First-principles data

Li4Nb4SO7 [Cm], +0.75% biaxial strain in the (001) plane by DFT-PBEsol => harmonic mean of the directional hole effective masses 0.691 m₀, energy relative to the unstrained structure 0.920 meV per atom, direction-averaged in-plane stress σip (positive for tension) 2.281 GPa
B6NP5 [Pmm2], -1.5% biaxial strain in the (001) plane by r²SCAN+D4 => harmonic mean of the directional hole effective masses 0.277 m₀, median of the energy distribution of optical transitions 6.776 eV
LaSeCl [Pmmn], on the lattice of YSeCl by LMBJ (remark: doubtful) => harmonic mean of the directional hole effective masses 0.645 m₀
SnZrO3 [Amm2], +1% biaxial strain in the (010) plane, other dimensions held by GLLB-SC => harmonic mean of the directional hole effective masses 0.712 m₀
Sr3Sc3Ge2NbO14 [P321] by DFT-r2SCAN => harmonic mean of the directional hole effective masses 2.184 m₀
WS2 [P-6m2], at 4.5 GPa by r²SCAN+D3(BJ) => harmonic mean of the directional hole effective masses 0.766 m₀; vs experiment: WS2 (single layer, P63/mmc): hole mass 0.4 m_e (monolayer, film, 110 K, ARPES)
InAl2GaP3Sb [Pm] by DFT-HSE06 => harmonic mean of the directional hole effective masses 0.231 m₀, ΔE_mix vs. Pm InGa3P3Sb and Pm InAl3P3Sb 1.380 meV per atom
KNaIn2Br4 [P2/m] by TASK => harmonic mean of the directional hole effective masses 1.349 m₀
ordered Si0.1Ge0.9 [I-4m2] by DFT-PBEsol (remark: doubtful: the gap is so narrow that the bands may be inverted) => harmonic mean of the directional hole effective masses 0.040 m₀
Pb4MgS3Se2 [I4mm] by DFT-PBEsol => harmonic mean of the directional hole effective masses 0.236 m₀
MgSnSeTe [P6_3mc], on the lattice of CdSnSeTe by r²SCAN+rVV10 => harmonic mean of the directional hole effective masses 0.459 m₀
ordered Ba0.2Ca0.8O [C2/m] by r²SCAN+D3(BJ) => harmonic mean of the directional hole effective masses 1.071 m₀
Cs2SiH6 [Fm-3m], -2% uniaxial strain along [001] by DFT-PBEsol => harmonic mean of the directional hole effective masses 1.626 m₀, energy relative to the unstrained structure 0.711 meV per atom, tension-positive uniaxial stress -0.464 GPa
CdMg3S3Se [R3m] by DFT-PBEsol => harmonic mean of the directional hole effective masses 0.496 m₀, Hill-averaged shear modulus GH 17.07 GPa, polycrystalline Young's modulus (Hill) 46.45 GPa, C11 84.83 GPa, C12 44.14 GPa
Ag2MgSnS3Se [Cm] by DFT-PBEsol (remark: doubtful: the gap is so narrow that the bands may be inverted) => harmonic mean of the directional hole effective masses 0.205 m₀
RbSr2BiO5 [Immm] by DFT-r2SCAN (remark: doubtful) => harmonic mean of the directional hole effective masses 2.629 m₀
NaRhS2 [P-3m1] by DFT-PBEsol => harmonic mean of the directional hole effective masses 1.280 m₀, Hill-averaged shear modulus GH 37.39 GPa, polycrystalline Young's modulus (Hill) 95.96 GPa, C11 153.9 GPa, C12 57.49 GPa